First-principles data

Calculations on FePdPtZn [I-4m2] with r2SCAN meta-GGA yield a volume of 14.0 Å³/atom.
With r2SCAN+rVV10, we obtain for vanadium(IV) selenide (VSe2) [C2/m] a volume of 21.0 Å³/atom.
With r2SCAN+rVV10, we obtain for Cs2Dy2US6 [C2/m] a volume of 31.1 Å³/atom.
Calculations on DyNiGa5 [P4/mmm] with r2SCAN meta-GGA yield a volume of 17.1 Å³/atom.
Calculations on CaB2C2 [Pnnm] with GGA-PBEsol yield a volume of 10.8 Å³/atom.
Calculations on K4(SO4)Te [Pmc21] with HSE06 hybrid DFT yield a volume of 23.3 Å³/atom.
Calculations on NiAu5Zn6 [Immm] with r2SCAN meta-GGA yield a volume of 15.0 Å³/atom.
Calculations on W4Ni2Rh3Ir7 [Pm] with r2SCAN meta-GGA yield a volume of 14.0 Å³/atom.
Calculations on LiGa2 [P6222] with r2SCAN meta-GGA yield a volume of 16.1 Å³/atom.
With PET-OMat-S (machine-learned potential), we obtain for Fe2Si8As3P5 [P1] a volume of 16.9 Å³/atom.
Calculations on Zr2Sb [P-62m] with r2SCAN meta-GGA yield a volume of 22.8 Å³/atom.
Calculations on KBiSe2 [R-3m] with r2SCAN meta-GGA yield a volume of 30.5 Å³/atom. Experimentally, it has a volume of 30.22 Å³/atom (298 K, diffraction).
Calculations on Na2ZnSnSe3S [Cm] with GGA-PBEsol yield a volume of 27.2 Å³/atom.
With r2SCAN meta-GGA, we obtain for Ni6Hg2Cd2Zn3Al2 [Cmmm] a volume of 14.5 Å³/atom.
With r2SCAN+rVV10, we obtain for Rb2MgZr2Se6 [C2/m] a volume of 29.0 Å³/atom.
Calculations on Sc3Al [P63/mmc] with r2SCAN meta-GGA yield a volume of 21.9 Å³/atom.